Simulation summary

With r²SCAN, we obtain for V3GaN (Cmcm) a r.m.s. amplitude of vibration of vanadium parallel to the a axis at 298 K of 0.059 Å, an rms vibrational amplitude of V in the b direction at 298 K of 0.078 Å, a u_rms of V along c at 298 K of 0.067 Å, a r.m.s. amplitude of vibration of gallium parallel to the a axis at 298 K of 0.082 Å, an rms vibrational amplitude of Ga in the b direction at 298 K of 0.064 Å and a u_rms of Ga along c at 298 K of 0.065 Å.
With r²SCAN, we obtain for Ca2Ni4IrSb3 (P-4m2) a saturation magnetization of 0.073 T and a DOS spin polarization at E_F of -20 %.
Calculations on Rb3Mo2Br9 (P63/mmc) with r2SCAN+U+rVV10 yield a modulus of rigidity (G) of 4.5 GPa, a Young's modulus E of 12.4 GPa, a Poisson coefficient of 0.37, a mass density of 4.34 g/cc, a bulk modulus of 16.3 GPa and a universal elastic anisotropy index of 12.
Calculations on Ta3V8In (P3m1) with r²SCAN yield a mean atomic volume of 15 A^3/atom.
With r2SCAN+rVV10, we obtain for LiSc(IO3)4 (P-1) a ΔH_f of -1.1 eV per atom.
With DFT-LDA, we obtain for Na2InPS4 (I-42m) a mean atomic volume of 23 A^3/atom.
Calculations on TiRh3Ge2 (P63/mmc) with r²SCAN yield an orbital-resolved DOS at E_F for Ti 3d (eV⁻¹ per Ti atom) of 1.04, an orbital-resolved DOS at E_F for Rh 4d (eV⁻¹ per Rh atom) of 0.24, an orbital-resolved DOS at E_F for Ge 4s (eV⁻¹ per Ge atom) of 0.021 and an orbital-resolved DOS at E_F for Ge 4p (eV⁻¹ per Ge atom) of 0.15.
Calculations on Ba2YB18 (P4/mmm) with r²SCAN yield an orbital-resolved DOS at E_F for Ba 5d (eV⁻¹ per Ba atom) of 0.097, an orbital-resolved DOS at E_F for Y 4d (eV⁻¹ per Y atom) of 0.35 and an orbital-resolved DOS at E_F for B 2p (eV⁻¹ per B atom) of 0.031.
With r²SCAN, we obtain for Tl2BaSe2 (R-3m) a mean atomic volume of 35 A^3/atom.
With r²SCAN, we obtain for Nb21S8 (I4/m) a mean vibrational wavenumber of the Nb sublattice of 171 cm⁻¹ and a mean vibrational wavenumber of the S sublattice of 315 cm⁻¹.
With r2SCAN+D3(BJ), we obtain for LaLiZn2Al (Imm2) a DOS within ~0.2 eV of E_F of 0.701 states/eV per atom.
With GGA-PBEsol, we obtain for bixbyite In2O3 (Ia-3) (+2.4% biaxial strain in (001), no Poisson relaxation) (remark: doubtful) a static relative permittivity of 13.
Calculations on monoclinic ZrO2 (P21/c) with B3LYP yield a B_0 of 205 GPa. Experimentally, it has a bulk modulus of 187 GPa (single crystal, average of single-crystal elastic constants from Brillouin scattering).
Calculations on ZrCrFe (C2/m) with r²SCAN yield a mean atomic volume of 16 A^3/atom.
Calculations on titanium substituting for germanium in GeO2 glass (mean value for the sites sampled) with HSE (remark: this method failed its lab check; a learned potential made the glass; often metastable) yield an E(0/−) - E_VBM of 5.67 eV, an E_CBM - E(0/−) of -0.45 eV, an E(0/2−) - E_VBM of 5.41 eV and an E_CBM - E(0/2−) of -0.18 eV.
Calculations on ordered YSb0.2P0.8 (R-3m) with r²SCAN yield a ρ (I ∥ a) at 300 K of 27 uOhm cm and an electrical resistivity along the c axis at 300 K of 100 uOhm cm.
Calculations on Bi12SnO20 (I23) with HSE yield a calculated smallest direct gap of 3.97 eV.
With HSE, we obtain for WMo2Se4S2 (P3m1) a calculated energy gap of 1.2 eV.
With rev-vdW-DF2, we obtain for PO2 (P21/c) an electron effective mass of 0.87 m_0.
With MACE-MPA-0 (machine-learned potential), we obtain for Pd2In3 (P-3m1) ([0001] axis strained by +2.4%, remaining dimensions unchanged) a lowest q = 0 optical phonon frequency ν_opt (minus sign if imaginary) of 76.17 cm⁻¹.
With r²SCAN, we obtain for VAl14 (P42/mnm) a width of the photon-energy range with hyperbolic dispersion of 0.00 eV and an absorptive part ε_2 of the interband dielectric function averaged from 800 to 2500 nm of 111.
With r²SCAN, we obtain for Tb2Co3Ga9 (Cmcm) a N(E_F) of 0.36 per eV per atom.
Calculations on tavorite-type LiV(PO4)F with r2SCAN+U and HSE06 yield an optical dielectric constant of 2.94, an ionic dielectric constant ε_ion of 5.50, an index of refraction of 1.71, an optical anisotropy Δn of 0.116, a below-gap reflectance of 0.069 and a clamped-ion polarisability of 8.18 Å³ per formula unit.
Calculations on NaAg5Cl8 (I-4) with r2SCAN+rVV10 yield a plasma frequency of 1.43 eV, an RMS Fermi velocity of 1.48 ×10⁵ m/s, a resistivity–mean free path product (ρλ) of 39.0 ×10⁻¹⁶ Ω m², a smallest intraband plasma frequency of 1.10 eV, a maximum plasma frequency of 1.57 eV and a ρλ product along the best axis of 31.4 ×10⁻¹⁶ Ω m².
With r²SCAN, we obtain for CaY3Se4 (Cmmm) a second-order elastic constant C44 of 26.4 GPa, a second-order elastic constant C55 of 81.2 GPa and a second-order elastic constant C66 of 26.3 GPa.
With r2SCAN with HSE06 band edges, we obtain for the oxygen self-interstitial in beta-Cs2SO4 a ZPL of the conduction-band-to-defect transition (initial charge state 0) of 3.78 eV.
With EV93, we obtain for a thin film exposing the (11-20) face of MgCN2 (approximately 8 Å thick, with Cd on the outermost Mg sites) a calculated lowest direct bandgap of 2.669 eV.
With HSE, we obtain for KNiNpS3 (Cmcm) a calculated smallest direct gap of 1.96 eV.
Calculations on W2ZnSe4 (Fd-3m) with r²SCAN yield a ΔH_f of -0.1 eV per atom.
With r²SCAN, we obtain for Sc2IrPdAl4 (Amm2) an unscreened free-electron (Drude) plasma energy of 4.06 eV, a smallest principal Drude plasma energy ħω_p of 3.42 eV, a lowest plasmon energy of 16.22 eV, a −ε_1/ε_2 at 633 nm of 0.15, a solar energy absorption of an opaque layer of 42 % and a daylight transmittance of a 10 nm film of 29 %.
Calculations on the (11-20) Ti6Bi2As surface (P-62m) (Ti-terminated, with 2 Ti, Ti and Bi2As beneath) with r²SCAN yield an E_vac − E_F of 3.8 eV.
Calculations on C6H16In2N2Se5 (C2/c) with r2SCAN+rVV10 yield an energy above the convex hull of 19 meV per atom, an atomization energy per atom of 3.91 eV per atom and a mass density of 3.09 g/cc.